Calculated properties

[PET-OMAD-S (machine-learned potential)] ScAgSn in F-43m: wavenumber of the lowest-lying optical phonon at the Brillouin zone centre (negative if imaginary) = 159.3 cm^-1, directionally averaged linear coefficient of thermal expansion (CTE) at 300 K = 12.41 ppm/K, mode-averaged Grüneisen parameter at T = 300 K = 1.655, isobaric heat capacity at 300 K = 72.87 J/(mol K), S_298.15 = 109.86 J/(mol K)
[a learned potential, harmonic, at constant volume, on a structure that the potential relaxed and DFT didn't] ullmannite-type PdSbS in P213: harmonic vibrational heat capacity at T = 298 K using a machine-learning force field (MLFF) = 69.9 J/(mol K)
[r²SCAN, harmonic] α-Li2O: r2SCAN vibrational entropy at 298 K = 35.7 J/(mol K), minimum r2SCAN phonon frequency at cell-doubling zone-boundary points (negative if imaginary) = 247 cm^-1, largest vibrational wavenumber at the Brillouin-zone centre (r2SCAN, LO shift omitted) = 546 cm^-1, mean phonon wavenumber at the r²SCAN level = 445 cm^-1, zero-point energy E_ZP from r2SCAN phonons = 82.8 meV/atom, frequency of the leading phonon instability in r²SCAN (negative, 0 if no mode is unstable) = 0 cm^-1; vs measured: standard entropy = 37.6 J/(mol K) (cubic, 298.15 K), highest zone-centre phonon = 520 cm⁻¹ (antifluorite, powder, Raman spectroscopy)
[PET-OMAD, harmonic (on a structure that the potential relaxed and DFT didn't)] NaZr2Te3 (sodium zirconium telluride) in R3m: MLIP ratio of the top to the bottom of the first phonon gap (1 if gapless) = 1, ZPE (MLIP) = 25.5 meV/atom, MLIP vibrational entropy S_vib at 298 K = 226.2 J/(mol K), harmonic vibrational heat capacity at T = 298 K using a machine-learning force field (MLFF) = 143.4 J/(mol K)
[DFT (PBEsol)] AlSb (aluminum antimonide) in F-43m: directionally averaged linear coefficient of thermal expansion (CTE) at 300 K = 3.942 ppm/K, mode-averaged Grüneisen parameter at T = 300 K = 0.495, isobaric heat capacity at 300 K = 45.64 J/(mol K), S_298.15 = 66.54 J/(mol K); vs measured: linear thermal expansion coefficient = 4 10⁻⁶/K (cubic), Grüneisen parameter = 0.6 (high-temperature value, thermal expansion), heat capacity = 10.92 cal/(mol K) (273.15 K), standard entropy = 65 J/(mol K) (zincblende, 298.15 K)
[DFT (PBE)] B1 BaS: directionally averaged linear coefficient of thermal expansion (CTE) at 300 K = 14.54 ppm/K, mode-averaged Grüneisen parameter at T = 300 K = 1.513, isobaric heat capacity at 300 K = 49.14 J/(mol K), S_298.15 = 80.82 J/(mol K); vs measured: linear thermal expansion coefficient = 12 10⁻⁶/K (cubic, 298 to 1273 K), heat capacity = 49.4 J/(mol K) (298.15 K), standard entropy = 78.2 J/(mol K) (298.15 K, evaluated compilation)
[r²SCAN, harmonic, at constant volume] KAu3S2 (potassium gold sulfide) in P-3m1, element: K: r2SCAN harmonic phonon heat capacity at 298 K = 141.0 J/(mol K)
[PBEsol, quasi-harmonic to first order, at constant pressure, with the electrons' part, if any] HfTiB4 (hafnium titanium boride) in P6/mmm: PBEsol specific heat at constant pressure at 300 K = 93.0 J/(mol K)
[self-consistent phonons (a learned potential corrected by r²SCAN, on DFT's structure as the potential relaxed it when warm)] Li2ZrF6 (lithium zirconium fluoride) in P-31m, temperature: 300: SCPH phonon free energy at 300 K using a machine-learned potential corrected to r2SCAN = 26.2 meV/atom, vibrational entropy at 300 K from SCPH with an r2SCAN-corrected machine-learning potential = 192.6 J/(mol K), lowest temperature of dynamical stability from SCPH with an r2SCAN-corrected MLIP = 0.0 K
[DFT (PBEsol)] AgInTe2 chalcopyrite: wavenumber of the lowest-lying optical phonon at the Brillouin zone centre (negative if imaginary) = 30.61 cm^-1, directionally averaged linear coefficient of thermal expansion (CTE) at 300 K = 5.145 ppm/K, mode-averaged Grüneisen parameter at T = 300 K = 0.562, isobaric heat capacity at 300 K = 97.56 J/(mol K), S_298.15 = 189.44 J/(mol K); vs measured: linear thermal expansion coefficient = 4.3 10⁻⁶/K (chalcopyrite, polycrystal)
[PET-OMAD-S (machine-learned potential)] ZnGeN2 in R3m: wavenumber of the lowest-lying optical phonon at the Brillouin zone centre (negative if imaginary) = 120.1 cm^-1, directionally averaged linear coefficient of thermal expansion (CTE) at 300 K = 5.065 ppm/K, in-plane (⊥ c) coefficient of linear thermal expansion at 300 K = 2.961 ppm/K, linear thermal expansivity along c at 300 K = 9.274 ppm/K, mode-averaged Grüneisen parameter at T = 300 K = 0.904, isobaric heat capacity at 300 K = 73.84 J/(mol K)
[DFT (PBEsol)] rhombohedral Ni3Se2 in R32: wavenumber of the lowest-lying optical phonon at the Brillouin zone centre (negative if imaginary) = 158.1 cm^-1, directionally averaged linear coefficient of thermal expansion (CTE) at 300 K = 10.71 ppm/K, mode-averaged Grüneisen parameter at T = 300 K = 1.489, isobaric heat capacity at 300 K = 118.80 J/(mol K), S_298.15 = 149.05 J/(mol K)